DFT-HSE06 run on Fr2YbF4 (I4/mmm) finished: calculated smallest valence-to-conduction band separation at the same k-point = 0.65 eV
DFT-HSE06 run on MnFe(PO4)2 (P21/m) finished: calculated smallest valence-to-conduction band separation at the same k-point = 2.71 eV
DFT-HSE06 run on ordered Mg₀.₂₅Zn₀.₇₅S (P4̄3m) finished: calculated smallest valence-to-conduction band separation at the same k-point = 3.51 eV, D_calc = 3.51 g/cc, decomposition energy ΔEd (compound minus competing phases) = 14 meV per atom; vs expt.: Mg0.25Zn0.75S (alloy, P63mc): band gap = 3.95 eV (film, 300 K, optical transmission)
DFT-HSE06 run on Cd₄BeSe₅ (cadmium beryllium selenide) (I4̄) finished: calculated smallest valence-to-conduction band separation at the same k-point = 1.93 eV
DFT-HSE06 run on ordered Mg₀.₅Hg₀.₅Te (R3m) finished: calculated smallest valence-to-conduction band separation at the same k-point = 1.03 eV, calculated band gap with SOC = 0.73 eV, calculated lowest direct bandgap including spin-orbit interaction = 0.73 eV
r2SCAN+U run on CoGa₂TeO₆ (C2/c) finished: calculated smallest valence-to-conduction band separation at the same k-point = 3.25 eV, calculated band gap with SOC = 3.15 eV
r2SCAN+U run on Cr5(PO4)4 (P-1) finished: calculated smallest valence-to-conduction band separation at the same k-point = 1.34 eV
GW (G₀W₀@r2SCAN) run on Ca₂W₃O₈ (calcium tungsten oxide) (Cm) finished: calculated smallest valence-to-conduction band separation at the same k-point = 2.44 eV, Z(VBM) = 0.76, CBM quasiparticle weight Z = 0.75, calculated band gap with SOC = 2.10 eV, calculated lowest direct bandgap including spin-orbit interaction = 2.37 eV
DFT-HSE06 run on Tl₂UI₄Br₂ (C2/m) finished: calculated smallest valence-to-conduction band separation at the same k-point = 2.52 eV
DFT-HSE06 run on C₁₀H₁₅N₅O₂ (P1̄) finished: calculated smallest valence-to-conduction band separation at the same k-point = 3.99 eV, calculated band gap with SOC = 3.95 eV
DFT-HSE06 run on Cu₂MnSiS₄ (I4̄) finished: calculated smallest valence-to-conduction band separation at the same k-point = 2.81 eV
DFT-HSE06 run on pyridine iodine monochloride (P2₁/m) finished: calculated smallest valence-to-conduction band separation at the same k-point = 3.09 eV, calculated band gap with SOC = 2.83 eV, calculated lowest direct bandgap including spin-orbit interaction = 2.86 eV